DFT results

Compound	Symmetry	System	Theory	Remark	Result	experimental value
SrZn₂As₂	P-3m1	temperature: 300, grain: 1	HSE	-	κph at 300 K along the most thermally conductive direction, from the BTE at the HSE06 level 5.11 W/(m K); average lattice thermal conductivity without isotope scattering at 300 K from the Boltzmann transport equation using HSE06 4.55 W/(m K); four-phonon scattering rate normalized to the total rate for heat-carrying phonons at 300 K (BTE at the HSE06 level) 6.4 %; Λ50 at 300 K (phonon BTE, HSE06) 40.6 nm; HSE06 lattice thermal conductivity in the a direction at 300 K from the phonon BTE 5.11 W/(m K); phononic thermal conductivity κph parallel to the crystallographic b axis at 300 K from the BTE at the HSE06 level 5.11 W/(m K)	-
HfVO4	P2/c	temperature: 300	HSE	without scattering by spins	κph at 300 K along the most thermally conductive direction, from the BTE at the HSE06 level 9.57 W/(m K); average lattice thermal conductivity without isotope scattering at 300 K from the Boltzmann transport equation using HSE06 8.22 W/(m K); HSE06 lattice thermal conductivity in the a direction at 300 K from the phonon BTE 9.19 W/(m K); phononic thermal conductivity κph parallel to the crystallographic b axis at 300 K from the BTE at the HSE06 level 6.05 W/(m K); c-axis κl at T = 300 K obtained by solving the BTE at the HSE06 level 9.29 W/(m K)	-
SnS (tin monosulfide)	Pnma	temperature: 300	HSE06+D3	-	κph at 300 K along the most thermally conductive direction, from the BTE at the HSE06 level 4.27 W/(m K); average lattice thermal conductivity without isotope scattering at 300 K from the Boltzmann transport equation using HSE06 2.85 W/(m K); four-phonon scattering rate normalized to the total rate for heat-carrying phonons at 300 K (BTE at the HSE06 level) 9.9 %; Λ50 at 300 K (phonon BTE, HSE06) 12.3 nm; HSE06 lattice thermal conductivity in the a direction at 300 K from the phonon BTE 1.94 W/(m K); phononic thermal conductivity κph parallel to the crystallographic b axis at 300 K from the BTE at the HSE06 level 4.27 W/(m K)	thermal conductivity 1.23 W/(m K) (polycrystal, 295 K, less the electrons' part, laser flash)
Zn₃BeSe₄	I-42m	-	HSE	-	κph at 300 K along the most thermally conductive direction, from the BTE at the HSE06 level 15.21 W/(m K)	-
NiO (nickel oxide)	Fm-3m	temperature: 300	HSE	without scattering by spins	κph at 300 K along the most thermally conductive direction, from the BTE at the HSE06 level 40.22 W/(m K); average lattice thermal conductivity without isotope scattering at 300 K from the Boltzmann transport equation using HSE06 41.67 W/(m K); HSE06 lattice thermal conductivity in the a direction at 300 K from the phonon BTE 40.22 W/(m K); phononic thermal conductivity κph parallel to the crystallographic b axis at 300 K from the BTE at the HSE06 level 40.22 W/(m K); c-axis κl at T = 300 K obtained by solving the BTE at the HSE06 level 40.22 W/(m K)	thermal conductivity 20 W/(m K) (ceramic, 300 K, 11.5% porosity), thermal conductivity 0.37 W/(cm K) (single crystal, 310 K)
La3YO6	Ia-3	temperature: 300	HSE	-	κph at 300 K along the most thermally conductive direction, from the BTE at the HSE06 level 6.23 W/(m K); average lattice thermal conductivity without isotope scattering at 300 K from the Boltzmann transport equation using HSE06 6.23 W/(m K); four-phonon scattering rate normalized to the total rate for heat-carrying phonons at 300 K (BTE at the HSE06 level) 2.5 %; Λ50 at 300 K (phonon BTE, HSE06) 81.4 nm; HSE06 lattice thermal conductivity in the a direction at 300 K from the phonon BTE 6.23 W/(m K); phononic thermal conductivity κph parallel to the crystallographic b axis at 300 K from the BTE at the HSE06 level 6.23 W/(m K)	-
BaSn₂O₅	Pbam	-	HSE	-	κph at 300 K along the most thermally conductive direction, from the BTE at the HSE06 level 9.42 W/(m K)	-
Zn₂TiON₂	Cmc2₁	-	HSE	-	κph at 300 K along the most thermally conductive direction, from the BTE at the HSE06 level 7.00 W/(m K)	-